DFT results

* KTaO3 (space group Pm-3m), temperature: 300: r2SCAN lattice thermal conductivity along c at 300 K by the Boltzmann equation in r2SCAN 10.51 W/(m K); vs measured: thermal conductivity = 13.1 W/(m K) (300 K)
* zincblende Sn0.5Si0.5, temperature: 300: r2SCAN lattice thermal conductivity along c at 300 K by the Boltzmann equation in r2SCAN 81.52 W/(m K), rise in the lattice thermal conductivity in r2SCAN at 300 K with one isotope of each element 30.1 %
* rhombohedral SiBCP (space group R3m), temperature: 300: r2SCAN lattice thermal conductivity along c at 300 K by the Boltzmann equation in r2SCAN 286.10 W/(m K)
* Li2CuVSe4 (space group P-42m), temperature: 300: r2SCAN lattice thermal conductivity along c at 300 K by the Boltzmann equation in r2SCAN 6.94 W/(m K)
* tetragonal InZn2AgS4 (space group I-4), temperature: 300: r2SCAN lattice thermal conductivity along c at 300 K by the Boltzmann equation in r2SCAN 3.29 W/(m K)
* cubic barium polonide (space group Fm-3m), temperature: 300: r2SCAN lattice thermal conductivity along c at 300 K by the Boltzmann equation in r2SCAN 5.58 W/(m K)
* Y4Rh3PtSbTe3 (space group R3m), temperature: 300: r2SCAN+rVV10 lattice thermal conductivity along c at 300 K by the Boltzmann equation in r2SCAN 3.49 W/(m K)
* cubic TiCu3NaSe4 (space group P-43m), temperature: 300: r2SCAN lattice thermal conductivity along c at 300 K by the Boltzmann equation in r2SCAN 1.60 W/(m K)
* BaSiAs2 (space group I-42d), temperature: 300: r2SCAN+rVV10 lattice thermal conductivity along c at 300 K by the Boltzmann equation in r2SCAN 1.12 W/(m K)
* LaSmCu2O4 (space group R-3m), temperature: 300: r2SCAN lattice thermal conductivity along c at 300 K by the Boltzmann equation in r2SCAN 10.97 W/(m K), rise in the lattice thermal conductivity in r2SCAN at 300 K with one isotope of each element 0.9 %
* rhombohedral InBeAsTe (space group R3m), temperature: 300: r2SCAN+rVV10 lattice thermal conductivity along c at 300 K by the Boltzmann equation in r2SCAN 8.51 W/(m K), rise in the lattice thermal conductivity in r2SCAN with dispersion forces at 300 K with one isotope of each element 6.1 %
* HfZrS6 (space group Pm), temperature: 300: r2SCAN+rVV10 lattice thermal conductivity along c at 300 K by the Boltzmann equation in r2SCAN 1.69 W/(m K)
* monoclinic SnZr3O8 (space group P2), temperature: 300, grain: 20: r2SCAN lattice thermal conductivity along c at 300 K by the Boltzmann equation in r2SCAN 8.09 W/(m K)
* wurtzite magnesium selenide (space group P6_3mc), temperature: 300: r2SCAN lattice thermal conductivity along c at 300 K by the Boltzmann equation in r2SCAN 26.63 W/(m K)
* orthorhombic ordered Ge0.5Si0.5O2 (space group Cmmm), temperature: 300: r2SCAN lattice thermal conductivity along c at 300 K by the Boltzmann equation in r2SCAN 68.69 W/(m K)